First-principles data

Compound; Symmetry; System; Theory; Remark; Result; lab value
triclinic Ba8Al10O5(BO3)12; P-1, No. 2; -; r2SCAN; -; "B–O nearest-neighbor distance 1.34 Å; Al–O nearest-neighbor distance 1.72 Å; Ba–O nearest-neighbor distance 2.68 Å"; -
hexagonal Ti3GeN2; P6_3/mmc, No. 194; -; r2SCAN; -; "superconducting gap Δ 0.47 meV; relative width of the superconducting gap distribution 54 %; superconducting London penetration depth 67 nm; coherence length ξ 110 nm; electronic specific heat coefficient γ including electron-phonon enhancement 9.0 mJ/(K² mol of formula units); density of states at the Fermi level for both spins 0.42 per eV per atom"; -
tetragonal ZrPt8; I4/mmm, No. 139; -; GFN1-xTB (tight binding); without LO-TO splitting; top zone-centre optical mode 146 cm^-1; -
monoclinic Tl4AsI7; C2/m, No. 12; -; r2SCAN+rVV10; -; "distance to the convex hull 72 meV per atom; cohesive energy per atom 2.37 eV/atom; volumetric mass density 6.08 g/cm^3; DFT+SOC formation energy -0.422 eV/atom"; -
orthorhombic PtGe; -; -; r2SCAN; -; D(E) averaged from about 0.2 eV below to about 0.2 eV above E_F 0.234 states/eV per atom; -
CsCd2Cl5; P21/m; no spin; r2SCAN+rVV10; -; "volumetric mass density 3.96 g/cm^3; cohesive energy per atom 2.87 eV/atom"; -
α-quartz SiO2; P3_221, No. 154; S atom occupying an O lattice site neighboring a Hf atom occupying a Si lattice site; PBE0; -; "complex binding energy ((Hf_{Si}–S_{O})^{+} formed from Hf_{Si}^{0} + S_{O}^{+}, positive = bound) 0.70 eV; complex binding energy ((Hf_{Si}–S_{O})^{0} formed from Hf_{Si}^{0} + S_{O}^{0}, positive = bound) 0.12 eV"; -
orthorhombic Sr2PdO3; Immm, No. 71; free holes; HSE06+SOC; -; "900 K Seebeck coefficient when doped to 1e+18 carriers per cubic centimeter 814 μV/K; 900 K Seebeck coefficient when doped to 1e+19 carriers per cubic centimeter 616 μV/K; 900 K Seebeck coefficient when doped to 1e+20 carriers per cubic centimeter 417 μV/K; 900 K Seebeck coefficient when doped to 1e+21 carriers per cubic centimeter 219 μV/K"; -
monoclinic BiGaTe; Cm, No. 8; -; r2SCAN+rVV10 and r2SCAN; signs depend on the cell's orientation; "piezoelectric coefficient d11 13.3 pC/N; piezoelectric coefficient d12 -2.0 pC/N; piezoelectric coefficient d13 -2.8 pC/N; piezoelectric coefficient d15 -0.2 pC/N; piezoelectric coefficient d24 9.6 pC/N; piezoelectric coefficient d26 12.9 pC/N"; -
C4H10F4GeS2; P21/c; -; HSE06+D3(BJ); -; cell volume per atom 10.2 Å³ per atom; volume 10.28 Å³/atom (120 K, diffraction)
Zn2PdO4; Imma; holes; HSE06+SOC; -; "300 K Seebeck coefficient when doped to 1e+18 carriers per cubic centimeter 567 μV/K; 300 K Seebeck coefficient when doped to 1e+19 carriers per cubic centimeter 370 μV/K; 300 K Seebeck coefficient when doped to 1e+20 carriers per cubic centimeter 183 μV/K; 300 K Seebeck coefficient when doped to 1e+21 carriers per cubic centimeter 59 μV/K"; -
rhombohedral Sc6TeO12; R-3, No. 148; n-type carriers; r2SCAN+SOC; -; "maximum power factor per unit relaxation time (PF/τ) at 300 K 7.5 ×10¹⁰ W/(m K² s); maximum power factor per unit relaxation time (PF/τ) at 600 K 13 ×10¹⁰ W/(m K² s); maximum power factor per unit relaxation time (PF/τ) at 900 K 12 ×10¹⁰ W/(m K² s)"; -
tetragonal NdCo4B4; P4_2/n, No. 86; -; r2SCAN; With all its spins parallel, the crystal lies 2.9 meV per spin above this order in r2SCAN, which is far less than in the model. So its spins don't follow the model, and none of these values can be relied on; Weiss temperature neglecting the 4f magnetic moments -20 K; -
MgSnAs2; Pna21; -; r2SCAN+D3(BJ); doubtful; static dielectric constant κ 11.5; -
Na2PbUO6; R3; -; r2SCAN; -; "mean atoms-in-molecules (AIM) charge on Na 0.89 e; mean atoms-in-molecules (AIM) charge on Pb 2.18 e; mean atoms-in-molecules (AIM) charge on U 3.00 e; mean atoms-in-molecules (AIM) charge on O -1.16 e"; -
orthorhombic LaMgGaTe4; I222, No. 23; -; r2SCAN+rVV10; -; cell volume per atom 31.6 Å³ per atom; -
hexagonal Y5Sn3; P6_3/mcm, No. 193; neutral Sn monovacancy, tin chemical potential at its upper limit; r2SCAN; -; ΔE_f 3.66 eV; -
tetragonal ScZrRuZn; P4mm, No. 99; -; r2SCAN; -; "occupation n_3d per Sc atom 1.9; centroid of the occupied Sc 3d PDOS (E_F = 0) -1.87 eV; occupation n_4d per Zr atom 3.2; centroid of the occupied Zr 4d PDOS (E_F = 0) -2.26 eV; occupation n_4d per Ru atom 7.4; centroid of the occupied Ru 4d PDOS (E_F = 0) -2.44 eV"; -
CNS2F5; P-1; -; r2SCAN+rVV10; -; net spin moment 0.00 Bohr magnetons per atom; -
hexagonal ScZrNi4Ga2; P-6m2, No. 187; -; r2SCAN; -; electron-phonon resistivity at 300 K 27.1 uOhm cm; -
monoclinic Hf2ON2; C2/c, No. 15; -; r2SCAN; -; cell volume per atom 12.5 Å³ per atom; -
triclinic CdCON2H4Cl2; P-1, No. 2; -; r2SCAN+rVV10; -; "elastic constant C44 11.3 GPa; elastic constant C55 8.0 GPa; elastic constant C66 6.5 GPa; elastic constant C14 -1.0 GPa; elastic constant C15 -3.2 GPa; elastic constant C16 0.0 GPa"; -
rhombohedral CdInPSe; R3m, No. 160; C atom occupying a P lattice site; r2SCAN+rVV10 with HSE06 band edges; -; "acceptor level (0/−) above E_v 0.05 eV; acceptor level (0/−) below E_c 1.31 eV"; -
orthorhombic Ir6Zn5Ge; Cmmm, No. 65; -; r2SCAN+SOC; -; D(E) averaged from about 0.4 eV below to about 0.4 eV above E_F 0.452 states/eV per atom; -